First-principles data

formula; space group; system; functional; remark; result; measured
Fe₂Al; C2/m, no. 12; -; DFT-r2SCAN; -; "unscreened plasma energy of free electrons 5.39 eV; least unscreened plasma energy over polarisations 4.89 eV; lowest plasmon 17.49 eV; plasmonic quality −ε1/ε2 at 633 nm 0.27; sunlight absorbed by an opaque piece 38 %; daylight through a 10 nm film 30 %"; -
germanium monoselenide; Cmcm, no. 63; -; rev-vdW-DF2; -; formation energy -0.22 eV/atom; GeSe (Pnma): formation enthalpy -0.261 eV/atom (298.15 K, fluorine combustion calorimetry)
interface between Cu(111) and CuAlO₂(011̄2) (delafossite structure); -; -; r²SCAN+rVV10 with HSE06 band edges; -; electron barrier 1.65 eV; -
AgPdPtF₆; P4₂nm, no. 102; -; DFT-r2SCAN; -; "field gradient Vzz (Ag) 2.34 ×10²¹ V/m²; field gradient's asymmetry (Ag) 0.35"; -
α-quartz germanium oxide; -; oxygen-vacancy-assisted migration of oxygen-site nitrogen, 1+ charge state; RPA+ on HSE06's orbitals; "r2SCAN's barrier changed by -0.34 eV from the smaller supercell to the larger, so it may not be converged in the cell's size; In r2SCAN a form with the empty site further from the guest, or the host further rearranged, lies up to 1.4 eV below the lowest compact form; The r2SCAN search in 243 sites also met a path whose top is at only about 2.0 eV; this method missed its lab check"; migration barrier (in all three dimensions) 2.91 eV; -
NiSi2 on Ga2AsSb(110); -; -; DFT-r2SCAN; -; interface energy 0.81 J/m²; -
V5CP2; Pbam; -; DFT-r2SCAN; -; "unscreened plasma energy of free electrons 2.53 eV; least unscreened plasma energy over polarisations 2.10 eV; lowest plasmon 21.74 eV; plasmonic quality −ε1/ε2 at 633 nm 0.01; sunlight absorbed by an opaque piece 39 %; daylight through a 10 nm film 17 %"; -
ilmenite sodium metaantimonate; -; -; DFT-r2SCAN; -; "energy above hull 0.0 meV/atom; cohesive energy 4.22 eV/atom; density 4.94 g/cm³; formation energy with spin-orbit coupling -1.781 eV/atom"; density 4.8 g/cm³ (powder, commercial grade, about 95% pure)
indium gallium zinc oxide; P2/m, no. 10; tin substitutional on gallium adjacent to a tungsten substitutional on indium, ordered arrangement of the alloy atoms; DFT-r2SCAN; "Sn_Ga–W_In(+4) can rearrange into a lower defect; Sn_Ga–W_In(+4) may not be converged; Sn_Ga–W_In(+3) can rearrange into a lower defect"; transition level above valence band (+4/+3) 1.01 eV; -
GdNiGe3; Cmmm; -; DFT-r2SCAN; -; "field gradient Vzz (Gd) -2.71 ×10²¹ V/m²; field gradient's asymmetry (Gd) 0.65; quadrupole coupling size (Gd) 83.3 MHz; highest NQR line (Gd) 44.5 MHz; field gradient Vzz (Ni) -3.69 ×10²¹ V/m²; field gradient's asymmetry (Ni) 0.03"; -
HoFeCo; Imma, no. 74; -; r²SCAN, for the best-conducting or the mean polarisation; above a zero of ε1 at 0.60 eV that is too damped to count; energy of the lowest plasmon for the best-conducting or the mean polarisation 14.82 eV; -
Sc4CoNi3; P4/mmm; -; DFT-r2SCAN; -; states at the Fermi level 0.50 per eV per atom; -
americium(III) oxychloride; P4/nmm, no. 129; (101) surface plane, 13.6-Å-thick slab; PBEsol+U; -; surface electron affinity 4.07 eV; -
SrBi₂IrO₆; P2₁/c, no. 14; -; DFT-r2SCAN; has imaginary modes; "most imaginary phonon frequency -21 cm-1; highest phonon frequency 614 cm-1"; -
K₂LiInAs₂; Cmce, no. 64; -; r²SCAN+rVV10; -; "quadrupole coupling size (In) 18.1 MHz; highest NQR line (In) 3.01 MHz"; -
MgHfZnIn; Pmmm, no. 47; -; DFT-r2SCAN; -; "absorption of a small sphere in water (400 to 700 nm) 14 μm²/μm³; absorption of a small sphere in water (700 to 1350 nm) 5.9 μm²/μm³"; -
Ni₃Cu; Imm2, no. 44; -; DFT-r2SCAN; -; net magnetic moment 0.46 μB/atom; -
amorphous Hf₀.₅₈Al₀.₄₂O₁.₆₀₈N₀.₁₂₁; -; -; r²SCAN+rVV10; a learned potential made the glass; "harmonic heat capacity (100 K) 0.127 J/(g K); harmonic heat capacity (150 K) 0.198 J/(g K); harmonic heat capacity (200 K) 0.258 J/(g K); harmonic heat capacity (250 K) 0.305 J/(g K); harmonic heat capacity (300 K) 0.341 J/(g K); harmonic heat capacity (400 K) 0.388 J/(g K)"; -
Cd₄SbAsBr₂; I4̄, no. 82; constrained to the Cd₄SbAsI₂ lattice; PET-OMat-S (machine-learned potential); -; lowest optical phonon at the zone centre (negative if imaginary) -28.82 cm⁻¹; -
Sc₃TiCo₄; P4/mmm, no. 123; -; DFT-r2SCAN; -; "shear modulus 72.4 GPa; Young's modulus 179 GPa; Poisson ratio 0.24; density 5.83 g/cm³; hydrostatic bulk modulus 114 GPa; universal anisotropy index 0.03"; -
DyAl₂PBr₆; Ccce, no. 68; -; r²SCAN+rVV10; 4f moments left out; net magnetic moment 0.00 μB/atom; -
Ca₂NiN₂; I4/mmm, no. 139; -; PBEsol+U+SOC; -; net magnetic moment 0.00 μB/atom; -
BaCrO4; Pnma; -; DFT-r2SCAN; -; net magnetic moment 0.00 μB/atom; -
RbFe2F6; Pnma; -; r²SCAN+U; -; Curie Weiss temperature -188 K; Curie-Weiss temperature -272 K (from the magnetic susceptibility, on a powder)
Sc₂Mn₃Si; P6₃/mmc, no. 194; -; DFT-r2SCAN; -; "site moments (Sc) -0.16 μB; site moments (Si) -0.04 μB"; -
PbMnF6; Fm-3m; -; r²SCAN+U; -; "energy above hull 43 meV/atom; density 4.12 g/cm³; formation energy with spin-orbit coupling -2.519 eV/atom"; -
Mg3Nb2O8; Cmce; -; DFT-r2SCAN; -; "shear modulus 61 GPa; Young's modulus 154 GPa"; -
C₁₀H₁₀O₄; P1̄, no. 2; -; r²SCAN+rVV10; -; "electron density of states mass 9.1 m_e; effective density of conduction states at 300 K 6.9e+20 per cm³; distance to the next conduction band 0.11 eV; hole mass 8.4 m_e; hole density of states mass 8.7 m_e; effective density of valence states at 300 K 6.4e+20 per cm³"; -
crystalline CuW/a-ZrO₂ gate stack, with 2 interfacial O atoms per nm²; -; -; DFT-r2SCAN; a learned potential made the glass; "work function of the parted electrode 4.813 eV; unrelaxed work of separation 2.925 J/m²"; -
V₆MnFe; I4/mmm, no. 139; -; DFT-r2SCAN; metallic, and in good metals electrons carry most of the heat; "bulk over shear modulus 1.59; longitudinal sound speed 5.79 km/s; transverse sound speed 3.38 km/s; mean sound speed 3.75 km/s; Debye temperature 477 K; minimum lattice thermal conductivity 1.3 W/(m K)"; -
SrSmCuS3; Pnma; (001) surface, ending in half a plane of Sr over S, from the bulk band edges; DFT-HSE06; 4f levels left out; surface ionization energy 3.08 eV; -
BaPt₂Sn₂; P2₁/m, no. 11; -; Eliashberg theory (on r²SCAN's linear response, with PBEsol's spin-orbit correction); -; "Sommerfeld coefficient γ in r2SCAN, with any correction for spin-orbit coupling 7.09 mJ/(mol K²); superconducting temperature by anisotropic Eliashberg theory in r2SCAN, with any correction for spin-orbit coupling 0.3 K; electron-phonon coupling λ in r2SCAN, with any correction for spin-orbit coupling 0.43; superconducting temperature by isotropic Eliashberg theory in r2SCAN, with any correction for spin-orbit coupling 0.2 K; London penetration depth without defects in r2SCAN, with any correction for spin-orbit coupling 67 nm; coherence length without defects in r2SCAN, with any correction for spin-orbit coupling 2096 nm"; -